DFT results

| crystal | space group | case | experimental value | method | volume [Å3/atom] |
|---|---|---|---|---|---|
| LaPdBi | F4̄3m, #216 | - | - | r²SCAN | 28 |
| ordered Mg₀.₅Cd₀.₅Te | P3m1, #156 | - | - | PBEsol | 34 |
| NaCl-type scandium monosulfide | - | - | volume = 17.23 Å³/atom (diffraction) | r²SCAN | 18 |
| PbHgO₂ | R3̄m, #166 | - | - | LDA | 19 |
| Nb₃In | Pm3̄n, #223 | - | volume = 18.64 Å³/atom (diffraction) | PBEsol | 18 |
| TaPdAu | Pmmm, #47 | - | - | r²SCAN | 16 |
| WBeB | I41md | - | - | r²SCAN | 9 |
| Al₂CGe | P6₃/mmc, #194 | - | - | PBEsol | 13 |
| Mg2(OH)3Cl | Pmn21 | - | - | r2SCAN+rVV10 | 10 |
| brucite MgH₂O₂ | P3̄m1, #164 | - | volume = 8.15 Å³/atom (diffraction) | PBE+D3(BJ) | 8 |
| Cs₃Mn₄Co₄As₇ | P4/mmm, #123 | - | - | r²SCAN | 23 |
| ZrTi₂N₃ | Cmcm, #63 | - | - | PET-OMat-S (machine-learned potential) | 11 |
| NbNS | Pmmn | - | - | r2SCAN+rVV10 | 17 |
| titanium arsenide (TiAs) | Fm3̄m, #225 | - | - | LDA | 16 |
| LiFe₂P₂ | P4mm, #99 | - | - | r²SCAN | 17 |
| tantalum nitride (TaN) | P6₃/mmc, #194 | - | volume = 9.89 Å³/atom (diffraction) | r²SCAN | 11 |
| YMo₄C₄ | I4/m, #87 | no spin | - | r²SCAN | 13 |
| ordered Si₀.₅Ge₀.₅ | Imm2, #44 | - | - | r²SCAN | 23 |
| Mn₂NiSb | P4/nmm, #129 | - | - | r2SCAN+rVV10 | 15 |
| AgAuSn | I4/mmm, #139 | - | - | PET-OMAD-S (machine-learned potential) | 20 |
| clausthalite (lead selenide) | - | - | volume = 28.67 Å³/atom (298 K, diffraction) | RPBE | 31 |
| Ca3Ni5Ga | Imma | - | - | r²SCAN | 16 |
| ordered In₀.₅Ga₀.₅N | R3m, #160 | - | - | GFN1-xTB (tight binding) | 15 |
| zinc-blende GaP | F-43m | +1.5% biaxial strain in the (001) plane | unstrained GaP (F-43m): volume = 20.24 Å³/atom (diffraction) | PBE+rVV10L | 21 |
| LiSnSb | P4/nmm, #129 | - | - | r²SCAN | 24 |
| zinc-blende silver iodide | - | - | volume = 34.31 Å³/atom (diffraction) | r²SCAN | 35 |
| TlGaO₂ | R32, #155 | - | - | r²SCAN | 16 |
| ZrNb2MoN4 | P-6m2 | - | - | LDA | 11 |
| Hf₂Pd | I4/mmm, #139 | -1% biaxial strain in the (001) plane | unstrained Hf2Pd (I4/mmm): volume = 19.48 Å³/atom (diffraction) | SevenNet-0 (machine-learned potential) | 19 |
| Gd₂NbPt₅Se | P4/nmm, #129 | - | - | r²SCAN | 19 |
| Y2SnSe | R-3m | - | - | r²SCAN | 27 |
| Sr2Si5 | Amm2 | - | - | r²SCAN | 22 |